Computed values

formula	symmetry	case	theory	remark	result	experimental value
orthorhombic Cs2GeP2	Ibam, #72	-	r2SCAN+SOC	-	valence spin splitting 0.00 meV; valence spin splitting coefficient α 0.00 eV Å; conduction spin splitting 0.00 meV; conduction spin splitting coefficient α 0.00 eV Å	-
tetragonal UNI	P4/nmm, #129	-	r2SCAN+rVV10	-	magnetic moment 0.67 μB per atom	-
monoclinic FeKSe2	C2/c, #15	-	r2SCAN+rVV10	-	bulk over shear modulus 2.04; longitudinal sound speed 3.04 km/s; transverse sound speed 1.66 km/s; mean sound speed 1.85 km/s; Debye temperature 184 K; minimum lattice thermal conductivity 0.39 W/(m K)	-
tetragonal Cu5PtNi2	I4/mmm, #139	-	r2SCAN meta-GGA	-	magnetisation 0.061 T; spin polarisation at Fermi level -37 %	-
orthorhombic Pb2Sb2O7	Imma, #74	-	DFT (PBEsol)	-	lowest optical phonon at the zone centre (negative if imaginary) -35.34 cm⁻¹; mean electronic relative permittivity 5.740; long-wavelength refractive index (mean over directions) 2.396	-
trigonal TiBaSe3(11-20) slab	P3m1, #156	9.0 Å film	DFT-LDA	-	calculated smallest direct gap 0.884 eV	bulk TiBaSe3 (P31c): band gap 0.2 eV (lowest absorption edge in polarised infrared transmission)
GeSi3	R-3	-	SCAN	-	density of states within about 0.2 eV of the Fermi level 0.066 states/eV per atom	-
tetragonal Al4NiMn3	P4/mmm, #123	-	r2SCAN meta-GGA	metallic, and in good metals electrons carry most of the heat	bulk over shear modulus 1.26; longitudinal sound speed 6.40 km/s; transverse sound speed 3.97 km/s; mean sound speed 4.38 km/s; Debye temperature 550 K; minimum lattice thermal conductivity 1.4 W/(m K)	-
monoclinic Ba2LaC3O9F	P2_1/m, #11	-	r2SCAN meta-GGA	-	bulk modulus 71 GPa	-
MgHgSe2	P-4m2	+1.2% biaxial strain in the (001) plane	PET-OMat-S (machine-learned potential)	-	lowest optical phonon at the zone centre (negative if imaginary) 40.49 cm⁻¹; mean lattice thermal conductivity at 300 K 1.741 W/(m K); lattice thermal conductivity across the c axis at 300 K 2.023 W/(m K); lattice thermal conductivity along the c axis at 300 K 1.176 W/(m K); mean lattice thermal conductivity at 300 K with a single isotope of each element 1.764 W/(m K)	-
Sr2CrN3	P-1	-	r2SCAN+SOC	The undoped crystal's own electrons and holes change the coefficient by 10 μV/K or more up to 10¹⁸ per cm³ at 600 K and up to 10¹⁹ at 900 K, and the second set's often at heavier doping and lower temperature too. Those values, of which some even have their sign reversed, hang on the gap, and on giving electrons and holes the same relaxation time. r2SCAN usually makes a gap too narrow. HSE06 gives these bands a gap of 1.94 eV	undoped carriers of each sign (600 K) 9.2e+16 per cm³; undoped carriers of each sign (900 K) 3.3e+18 per cm³	-
orthorhombic Ni2LaPN	Cmcm, #63	-	HISS+SOC	-	density of states within about 0.2 eV of the Fermi level 0.342 states/eV per atom	-
tetragonal AlInP2(100) slab	P4_12_12, #92	-	r2SCAN+rVV10	-	surface energy 0.69 J/m²	-
tetragonal In4Au3La	P4/mmm, #123	-	r2SCAN meta-GGA	-	superconducting gap 0.13 meV; London penetration depth 45 nm; coherence length 790 nm; Sommerfeld coefficient with phonon enhancement 13 mJ/(K² mol of formula units); states of both spins at Fermi level 0.43 per eV per atom; plasma energy 5.4 eV	-
trigonal BiCaFrCl6	P312, #149	-	r2SCAN+rVV10	-	energy above hull 41 meV/atom; density 3.39 g/cm³; formation energy with spin-orbit coupling -1.948 eV/atom	-
MgBr2	P-3m1	-	r2SCAN+rVV10	-	electron mass (in the ab plane) 0.28 m_e; electron mass (along c) 0.34 m_e	-
cubic RuSi(100)/TiO2(100) [P4_2/mnm]	-	-	r2SCAN+rVV10 with HSE06 band edges	-	valence offset (film less substrate) 2.69 eV; conduction offset (film less substrate) 0.0161 eV	-
Y7SbI24	R3	-	r2SCAN+rVV10	-	formation energy -1.47 eV per atom	-
hexagonal Al5InSr4Ba	P-6m2, #187	-	HSE06 hybrid DFT	-	density of states within about 0.4 eV of the Fermi level 0.504 states/eV per atom	-
orthorhombic Sc4SeS3	Cmmm, #65	-	r2SCAN meta-GGA	-	unscreened plasma energy of free electrons 4.04 eV; least unscreened plasma energy over polarisations 3.32 eV; lowest plasmon 2.74 eV; width of clear window above plasmon 0.00 eV; plasmonic quality −ε1/ε2 at 633 nm 1.2; sunlight absorbed by an opaque piece 38 %	-
NbNi3 on GaN(10-10)	-	-	r2SCAN meta-GGA	-	interface energy 1.03 J/m²	-
Ti2WMn3	P4/mmm	Fe substituting for Mn (8-fold site), 8.33% Fe	DFT (PBEsol)	-	lattice constant a 2.945 Å; lattice constant c 8.840 Å; mean distance from the doped site to its 8 nearest neighbours 2.534 Å; change in volume per atom -0.274 %	-
monoclinic Al4Si4As3P	Cm, #8	-	r2SCAN+D3(BJ)	doubtful	electron effective mass 0.34 electron masses	-
monoclinic Ti4Cr2Ra2O13	C2/m, #12	-	r2SCAN+U	-	formation energy -3.11 eV per atom	-